With DFT-r2SCAN, we obtain for Ta$_{2}$ZrC$_{2}$ (R$\bar{3}$m, #166) a formation energy of -0.83 eV per atom. Calculations on Ni$_{3}$Yb$_{2}$B$_{6}$ (Cmmm, #65) with DFT-r2SCAN yield an interband ε2 (0.5 eV) of 68, an interband ε2 (0.75 eV) of 50, an interband ε2 (1 eV) of 45, an interband ε2 (1.25 eV) of 36, an interband ε2 (1.5 eV) of 30 and an interband ε2 (2 eV) of 19. Calculations on RbK2CmV2O8 (P-3m1) with DFT-r2SCAN yield a mean electron effective mass of 2.10 electron masses. With r2SCAN+rVV10 and r2SCAN, we obtain for Ba$_{5}$As$_{2}$O$_{2}$ (Ima2, #46) an electron Frohlich coupling of 1.44, an electron polaron binding of 37 meV, an electron polaron mass of 0.41 m_e and a mean longitudinal polar phonon of 25 meV. Calculations on TmTlSe$_{2}$ (R$\bar{3}$m, #166) with r2SCAN+rVV10 yield a mean Bader charge (Tl) of 0.58 e, a mean Bader charge (Tm) of 1.90 e and a mean Bader charge (Se) of -1.24 e. Calculations on double perovskite OsCuBa$_{2}$O$_{6}$ (under biaxial strain of -3% in the (001) plane) with DFT-PBEsol (remark: doubtful) yield an energy relative to the unstrained cell of 6.407 meV/atom. Calculations on NbRuS4 (C2/m) with r2SCAN+rVV10 yield a formation energy of -0.91 eV per atom. In the lab, InBiO3 (Pna21) shows a volume of 13.99 Å³/atom (diffraction). Calculations on InBiO$_{3}$ (Pcca, #54) with DFT-r2SCAN yield a volume of 15.6 Å³ per atom. With DFT-r2SCAN, we obtain for Au$_{8}$Ag$_{2}$Cu (C2/m, #12) an interband ε2 (3 eV) of 6.6 and an interband ε2 (5 eV) of 4.5. Calculations on ZrK$_{2}$CsCl$_{8}$ (P2/m, #10) with r2SCAN+rVV10 yield a quadrupole coupling size (K) of 1.89 MHz, a highest NQR line (K) of 0.992 MHz, a field gradient Vzz (Zr) of 2.02 ×10²¹ V/m², a field gradient's asymmetry (Zr) of 0.46, a quadrupole coupling size (Zr) of 8.61 MHz and a highest NQR line (Zr) of 2.48 MHz. With r2SCAN and r2SCAN+rVV10, we obtain for K3SbS4 (Cmc21) (remark: signs depend on the cell's orientation) a Pockels coefficient (r13) of -3.87 pm/V, a Pockels coefficient (r51) of -3.25 pm/V, a Pockels coefficient (r42) of 2.36 pm/V, a Pockels coefficient (r23) of 1.49 pm/V and a Pockels coefficient (r33) of -0.77 pm/V. With HSE06+SOC, we obtain for In$_{2}$Te$_{2}$S (C2/m, #12) a undoped Seebeck coefficient with scattering by density of states (900 K) of -620 μV/K. Calculations on CdPbSe$_{2}$ (Pmmn, #59) with rev-vdW-DF2 yield a volume of 29.3 Å³ per atom. Calculations on RbH$_{3}$P$_{2}$O$_{6}$ (P$\bar{1}$, #2) with DFT-r2SCAN yield a static dielectric constant of 8.0. Calculations on AgBi7O8Cl8 (P4mm) with HSE06+D3 yield a calculated band gap of 2.00 eV. Calculations on ordered Mg$_{0.2}$Hg$_{0.8}$Te (I$\bar{4}$m2, #119) with DFT-r2SCAN yield a r2SCAN gap without the coupling of 0.13 eV. Calculations on a lead dopant on an antimony site (site 2 of 2) in a sheet of InSbSe (site fraction 1/12) with DFT (LDA) (remark: doubtful) yield an electron affinity of 4.97 eV. Calculations on Mg$_{2}$SrN$_{2}$ (P$\bar{3}$m1, #164) (absolute temperature 600 K) with DFT-r2SCAN yield a median free path (heat carriers) of 17 nm, a median speed (heat carriers) of 3.9 km/s and a median lifetime (heat carriers) of 4.6 ps. Calculations on RbLiMg(BH4)4 (Aea2) with DFT-r2SCAN yield an electron mass (along b) of 0.85 m_e, an electron mass (along a) of 0.89 m_e and an electron mass (along c) of 3.1 m_e. With r2SCAN shifted to the HSE06 gap+SOC, we obtain for LuPbF$_{5}$ (C2/c, #15) a refractive index at long wavelengths of 1.74, an electronic permittivity of 3.02, a refractive index at 589 nm of 1.76, a birefringence at long wavelengths of 0.017, a birefringence at 589 nm of 0.017 and a Abbe number of 47. With DFT-r2SCAN, we obtain for PbNaClF$_{2}$ (Cmcm, #63) an energy above hull of 25 meV/atom, a cohesive energy of 3.77 eV/atom, a density of 5.32 g/cm³ and a formation energy with spin-orbit coupling of -2.306 eV/atom. With HSE06+SOC, we obtain for free holes in Ga$_{2}$CaO$_{4}$ (Pna2$_{1}$, #33) (remark: The holes are so heavy that they may hop rather than move in bands, which the calculation assumes) a Seebeck coefficient at 600 K (doping 1e+18 per cm³) of 803 μV/K, a Seebeck coefficient at 600 K (doping 1e+19 per cm³) of 604 μV/K, a Seebeck coefficient at 600 K (doping 1e+20 per cm³) of 406 μV/K and a Seebeck coefficient at 600 K (doping 1e+21 per cm³) of 207 μV/K. In the lab, Bi12SiO20 (I23) shows a C11 of 129 GPa (sillenite), a C12 of 30.2 GPa and a C44 of 25 GPa (cubic, single crystal). Calculations on Bi$_{12}$SiO$_{20}$ (I23, #197) with DFT-r2SCAN yield an elastic constant (C11) of 90.5 GPa, an elastic constant (C12) of 34.5 GPa and an elastic constant (C44) of 29.7 GPa. With r2SCAN with HSE06 band edges, we obtain for an oxygen interstitial in LN-type TiZnO$_{3}$ a unpaired electrons (charge +2) of 0.00, a unpaired electrons (charge +1) of 1, a unpaired electrons (charge 0) of 0.00 and a unpaired electrons (charge -2) of 0.00.